DFT (r2SCAN) gives monoclinic RuBi₂O₆ in C2/m, no. 12 a net moment of 0.0 μB per atom.
strained cells' stresses (r2SCAN+rVV10) gives Te4S in P3221 (temperature: 300, bands: hse06, carriers: electrons, doping: 19) a longitudinal modulus, as AMSET was given it of 40 GPa.
r2SCAN + SOC predicts that rhombohedral ScBiS₃ in R3c, no. 161 (remark: The undoped crystal's own electrons and holes change the coefficient by 10 μV/K or more up to 10¹⁸ per cm³ at 900 K, and the second set's often at heavier doping and lower temperature too. Those values hang on the gap, and on giving electrons and holes the same relaxation time. r2SCAN usually makes a gap too narrow. HSE06 gives these bands a gap of 1.61 eV) has a undoped Seebeck coefficient with scattering by density of states (600 K) of -299 μV/K and a undoped Seebeck coefficient with scattering by density of states (900 K) of -117 μV/K.
DFT (r2SCAN) predicts that monoclinic Nb₇As₄ in C2/m, no. 12 has a plasma frequency of 2.56 eV, a rms Fermi velocity of 2.79 ×10⁵ m/s, a resistivity times mean free path of 22.8 ×10⁻¹⁶ Ω m², a lowest plasma frequency of 2.22 eV, a highest plasma frequency of 3.01 eV and a resistivity times mean free path along best axis of 17.3 ×10⁻¹⁶ Ω m².
DFT (r2SCAN) gives rhombohedral Al₄Pt₂V in R3̄m, no. 166 a net moment of 0.4 μB per atom.
HSE06+D3 predicts that trigonal Na₂TeI₆ in P3̄1m, no. 162 (with the lattice vectors of Ag₂TeI₆) has a lowest optical phonon at the zone centre (negative if imaginary) of 20.82 cm⁻¹.
hybrid DFT (HSE06) gives trigonal CaBa₃P₂N₆ in P3̄m1, no. 164 a calculated band gap of 1.6 eV.
DFT (r2SCAN) predicts that NaH2PO4 in P21/c has an elastic constant (C46) of 4.1 GPa.
r2SCAN+rVV10 predicts that BaGdCuSe2S in Cmcm has an energy of formation of -1.9 eV per atom.
DFT (r2SCAN) gives Mg2C3 in C2/m a bulk modulus of 117 GPa. When it is measured, the bulk modulus is 103 GPa (powder, X-ray diffraction in a diamond anvil cell).
r2SCAN+rVV10 gives Tl2GeBrCl3 in I4mm a quadrupole coupling size (Br) of 76.5 MHz and a highest NQR line (Br) of 38.3 MHz.
DFT (r2SCAN) gives Ti2PdSn in P4/mmm a quadrupole coupling size (Pd) of 129 MHz, a highest NQR line (Pd) of 38.7 MHz, a field gradient Vzz (Sn) of -11.0 ×10²¹ V/m² and a field gradient's asymmetry (Sn) of 0.00.
r2SCAN with HSE06 band edges predicts that a native oxygen interstitial in rhombohedral DyRbO₂ in R3̄m, no. 166 (remark: further charges may be stable; 4f levels left out) has a transition level above valence band (+1/0) of 0.91 eV, a transition level below conduction band (+1/0) of 4.17 eV, a transition level above valence band (0/-2) of 3.17 eV and a transition level below conduction band (0/-2) of 1.90 eV.
r2SCAN+U+rVV10 predicts that RbAgFeBr5 in C2/c has a largest spin moment within a sphere of 3.87 μB.
DFT (r2SCAN) predicts that rhombohedral SrSiF in R3̄m, no. 166 has a distance to the next valence band of 0.35 eV.
DFT (r2SCAN) gives Y5Ir4Pd in P4/mmm a bulk modulus of 129 GPa.
r2SCAN + SOC gives electrons in SbN2F5 in Immm a Seebeck coefficient at 900 K (doping 1e+18 per cm³) of -693 μV/K, a Seebeck coefficient at 900 K (doping 1e+19 per cm³) of -495 μV/K, a Seebeck coefficient at 900 K (doping 1e+20 per cm³) of -300 μV/K and a Seebeck coefficient at 900 K (doping 1e+21 per cm³) of -128 μV/K.
DFT (r2SCAN) predicts that triclinic ordered Al₀.₅Ga₁.₅S₃ in P1, no. 1 has a highest zone-centre vibration of the computed cell of 496.0 cm⁻¹ and an energy of mixing from Ga2S3 and Al2S3 in the Cc structure of 1.869 meV/atom.
r2SCAN+rVV10 with HSE06 band edges predicts that an In(001) contact to single-layer h-BN has an electron barrier of 2.541 eV and a hole barrier of 3.08 eV.
DFT (r2SCAN) predicts that tetragonal Mg₁₂Ca in I4/mmm, no. 139 has an absorption of a small sphere in water (400 to 700 nm) of 7.7 μm²/μm³ and an absorption of a small sphere in water (700 to 1350 nm) of 1.9 μm²/μm³.
hybrid DFT (HSE06) predicts that interstitial Cu in amorphous Nb2O5 (mean over sites) (remark: this method missed its lab check; a learned potential made the glass; only 1 of 6 sites gave a value) has a vertical level above valence band (charge 0 to +1) of 2.87 eV and a vertical level below conduction band (charge 0 to +1) of 1.43 eV.
r2SCAN+rVV10 predicts that orthorhombic Al₂Se₂S in Imm2, no. 44 has a rms displacement along one axis at 298 K (Al) of 0.101 Å, a rms displacement along one axis at 298 K (Se) of 0.099 Å and a rms displacement along one axis at 298 K (S) of 0.115 Å.
HSE06 + SOC gives holes in tetragonal Ag₂La₂O₂TeSe in P4mm, no. 99 a Seebeck coefficient at 300 K (doping 1e+18 per cm³) of 424 μV/K, a Seebeck coefficient at 300 K (doping 1e+19 per cm³) of 235 μV/K, a Seebeck coefficient at 300 K (doping 1e+20 per cm³) of 97 μV/K and a Seebeck coefficient at 300 K (doping 1e+21 per cm³) of 49 μV/K.
r2SCAN+rVV10 predicts that alpha-Rb₂Te (for T = 300 K) has a cubic forces at classical thermal displacements percent of harmonic of 28, a four phonon percent of heat carrying phonons scattering of 17 and a tunnelling percent of conductivity of 28.
DFT (r2SCAN) predicts that cubic Ga₃RuEr in Pm3̄m, no. 221 has an electrons per atom (filled shells, Ga 4p) of 2.0 and a band centre from the Fermi level (filled shells, Ga 4p) of -3.32 eV.
r2SCAN+rVV10 gives triclinic C₂₇H₂₄FeN₂ in P1, no. 1 an electron density of states mass of 6.6 m_e, an effective density of conduction states at 300 K of 4.2e+20 per cm³, a distance to the next conduction band of 0.48 eV, a hole mass of 24 m_e, a hole density of states mass of 13 m_e and an effective density of valence states at 300 K of 1.2e+21 per cm³.
HSE06 + SOC gives electrons in trigonal PtRb₂C₂ in P3̄m1, no. 164 a Seebeck coefficient at 900 K (doping 1e+18 per cm³) of -641 μV/K, a Seebeck coefficient at 900 K (doping 1e+19 per cm³) of -444 μV/K, a Seebeck coefficient at 900 K (doping 1e+20 per cm³) of -252 μV/K and a Seebeck coefficient at 900 K (doping 1e+21 per cm³) of -88 μV/K.
hybrid DFT (HSE06) gives Hg vacancy in Hg2Ge2AsP3 in C2 a transition level above valence band (-1/-2) of 0.03 eV and a transition level below conduction band (-1/-2) of 0.46 eV.
hybrid DFT (HSE06) predicts that tetragonal RaLi₂SiS₄(100) surface in I4̄2m, no. 121 (6.6 Å thick film) has a surface ionization energy of 6.5 eV.
r2SCAN + SOC predicts that holes in monoclinic Cd₂Ba₃Sb₄ in C2/m, no. 12 (remark: The undoped crystal's own electrons and holes change the coefficient by 10 μV/K or more up to 10²⁰ per cm³ at 300 K, up to 10²⁰ at 600 K and up to 10²¹ at 900 K, and the second set's often at heavier doping and lower temperature too. Those values, of which some even have their sign reversed, hang on the overlap, and on giving electrons and holes the same relaxation time. r2SCAN can close a real gap. HSE06 gives these bands no gap) has a highest power factor over relaxation time (300 K) of 2.9 ×10¹⁰ W/(m K² s), a highest power factor over relaxation time (600 K) of 3.4 ×10¹⁰ W/(m K² s) and a highest power factor over relaxation time (900 K) of 3.8 ×10¹⁰ W/(m K² s).
EV93 predicts that rhombohedral ordered Cs₂S₀.₅Se₀.₅ in R3̄m, no. 166 has a calculated smallest direct gap of 2.770 eV.
DFT (r2SCAN) predicts that monoclinic Zn₂Pt₈Cr in C2/m, no. 12 has a sizes of spin moments (with spin-orbit coupling, Cr) of 3.14 μB.